Simulation summary

r2SCAN meta-GGA predicts that Tc5Si3 (Pbam) has a volume of 13.3 Å³ per atom.
DFT (PBE) gives Li9Mn2N8 (Pmm2) a volume of 10.7 Å³ per atom.
r2SCAN+rVV10 gives CsPt5GaPb2 (P4/mmm) a volume of 22.6 Å³ per atom.
DFT (PBEsol) predicts that zinc-blende GaSb (F-43m) (+1% uniaxial strain along [001]) has a volume of 28.6 Å³ per atom.
PET-OMAD-S (machine-learned potential) gives ZrTiNb (P-6m2) a volume of 18.6 Å³ per atom.
In experiments on Li2CuSn (F-43m), the volume is 15.49 Å³/atom (diffraction). DFT (PBEsol) predicts that Li2CuSn (F-43m) has a volume of 15.0 Å³ per atom.
r2SCAN+rVV10 predicts that WSI4 (I4) has a volume of 36.5 Å³ per atom.
r2SCAN meta-GGA gives Ir3Te4Se2 (P-1) a volume of 23.9 Å³ per atom.
DFT (PBEsol) gives ordered InSb0.25P0.75 (P-43m) a volume of 27.6 Å³ per atom.
As measured, Rb2SnI6 (Fm-3m) has a volume of 43.36 Å³/atom (diffraction). DFT (PBEsol) gives Rb2SnI6 (Fm-3m) a volume of 41.8 Å³ per atom.
r2SCAN+rVV10 predicts that Cs2LiScI6 (P-3m1) has a volume of 39.7 Å³ per atom.
PET-OMAD-S (machine-learned potential) predicts that Pd2SnPtTe4 (Pm) (1 + 1 superlattice) has a volume of 23.5 Å³ per atom.
r2SCAN meta-GGA predicts that ZrTaNb2N4 (P-6m2) has a volume of 10.9 Å³ per atom.
In the lab, RbAuSe (Cmcm) shows a volume of 31.76 Å³/atom (diffraction). r2SCAN+rVV10 predicts that RbAuSe (Cmcm) has a volume of 31.3 Å³ per atom.
r2SCAN meta-GGA gives Chevrel-phase SmMo6Se8 a volume of 20.8 Å³ per atom.
DFT (PBEsol) gives HoAgZn2 (Fm-3m) a volume of 17.5 Å³ per atom.
In the lab, NaNbO3 (Pbcm) shows a volume of 11.88 Å³/atom (diffraction). DFT (PBE) predicts that NaNbO3 (R-3c) has a volume of 12.2 Å³ per atom.
r2SCAN meta-GGA predicts that LiAu2Sn (Pmmn) has a volume of 17.9 Å³ per atom.
r2SCAN+rVV10 gives Bi3O2S2Cl (P4/nmm) a volume of 20.5 Å³ per atom.
r2SCAN+D4 predicts that C12N8S2 (Cmcm) has a volume of 14.6 Å³ per atom.
PBE+D3 predicts that LiBC (P6_3/mmc) (at 3 GPa) has a volume of 7.4 Å³ per atom.
r2SCAN meta-GGA predicts that PaPt2 (I4/mmm) has a volume of 19.7 Å³ per atom.
r2SCAN meta-GGA predicts that RuIr (P-6m2) has a volume of 13.9 Å³ per atom.
r2SCAN meta-GGA predicts that LiMg2AlS4 (P3m1) has a volume of 18.8 Å³ per atom.
DFT (PBE) gives Mg4Au5Sn4 (P-43m) a volume of 22.3 Å³ per atom.
In the lab, SnSb (Fm-3m) shows a volume of 28.79 Å³/atom (diffraction). rVV10 predicts that SnSb (P-3m1) has a volume of 31.7 Å³ per atom.
r2SCAN+rVV10 predicts that ordered LiSn0.5Si0.5S2 (Cm) has a volume of 20.5 Å³ per atom.
r2SCAN+rVV10 predicts that Mg3Ga4S9 (P-3m1) has a volume of 20.2 Å³ per atom.
DFT (PBEsol) gives ZrFe4As2 (P4_2/mnm) a volume of 12.9 Å³ per atom.
r2SCAN meta-GGA predicts that KC2O3F3 (Pm) has a volume of 15.4 Å³ per atom.
As measured, CuScO2 (P63/mmc) has a volume of 12.79 Å³/atom (300 K, diffraction). DFT (PBEsol) predicts that 2H-CuScO2 has a volume of 12.5 Å³ per atom.
r2SCAN meta-GGA predicts that KCaBi (P4/nmm) has a volume of 40.9 Å³ per atom.